DFT results

| compound | symmetry | system | functional | result | measured |
|---|---|---|---|---|---|
| HfO2 | P42/nmc | - | HSE06 | theoretical lowest direct bandgap 6.45 eV; theoretical fundamental gap including spin–orbit effects 6.37 eV; theoretical spin-orbit-corrected direct band-gap energy 6.44 eV | HfO2 (monoclinic, P21/c): smallest direct gap = 5.61 eV (powder, 300 K, diffuse reflectance); HfO2 (phase not stated): band gap = 6.0 eV (gate dielectric) |
| Pt12Zn3Ga | P4/mmm | - | r2SCAN | unscreened Drude plasma energy 5.15 eV; unscreened plasma energy (minimum over polarisation directions) 4.48 eV; solar absorptivity of the opaque material 34 %; VLT (10 nm film) 14 %; bandwidth of hyperbolic dispersion 0.00 eV; average interband ε₂ between 800 and 2500 nm 36 | - |
| pyrite-type magnesium ditelluride | - | Se-for-Te substitution (SeTe) | r2SCAN+rVV10 with HSE06 band edges | emission bandwidth at 300 K for hole capture by a center of charge -1 0.43 eV | - |
| Ga4O3(AsO4)2 | P1 | - | HSE06 | theoretical band-gap energy 3.88 eV | - |
| zinc-blende cadmium monosulfide | F-43m | uniaxial [111] strain of +0.75% | DD-r2SCANH | theoretical minimum direct band gap 2.406 eV | unstrained CdS (sphalerite, F-43m): band gap = 2.4 eV |
| Ca2NiRh4B4 | Fmmm | - | r2SCAN | magnetization M 0.00 μB/atom | - |
| Ba2Rh4Ge5 | Cmcm | - | r2SCAN | DOS at the Fermi level 0.23 per eV per atom | - |
| η-Cu2In | P63/mmc | - | r2SCAN | bandwidth of hyperbolic dispersion 0.00 eV; average interband ε₂ between 800 and 2500 nm 13 | - |
| CoSc2O | R-3m | - | HSEsol | DOS within ~0.2 eV of E_F 0.448 states/eV per atom; mean Fermi speed 4.598 10⁵ m/s | - |
| Li3VO4·8H2O | Pc | - | r2SCAN+rVV10 shifted to the HSE06 gap | refractive index approximately perpendicular to (001) at a wavelength of 589 nm 1.58; refractive index at 589 nm for light polarized at 3° to a 1.59; RI at 589 nm (along b) 1.59 | - |
| ordered Mg0.5Zn0.5O | C2/m | - | rigid-ion Morse (force field) | mean atomic volume 9.3 Å3/atom | - |
| CuBSe2 | Pna21 | Si-for-B substitution (SiB), growth conditions giving the lowest defect formation energy | r2SCAN with HSE06 band edges | defect formation energy ΔH_D,q (q = +1, E_F = E_V) 0.58 eV; defect formation energy ΔH_D,q (q = 0, E_F = E_V) 2.30 eV; defect formation energy ΔH_D,q (q = -1, E_F = E_V) 3.40 eV | - |
| Hf2CuAl3 | R-3m | - | r2SCAN | cohesion energy calculated with SO coupling 4.96 eV atom⁻¹ | - |
| AgSnSe2 | R-3m | - | r2SCAN | VLT (10 nm film) 30 %; bandwidth of hyperbolic dispersion 0.00 eV; average interband ε₂ between 800 and 2500 nm 1.2 | - |
| PrAuIn | P-62m | - | r2SCAN | Bader volume averaged over Pr sites 21.6 Å³; Bader volume averaged over Au sites 28.7 Å³; Bader volume averaged over In sites 24.0 Å³ | - |
| elemental selenium | C2221 | - | HSE06 | theoretical band-gap energy 2.09 eV | Se (grey (trigonal), P3121): band gap = 1.8 eV |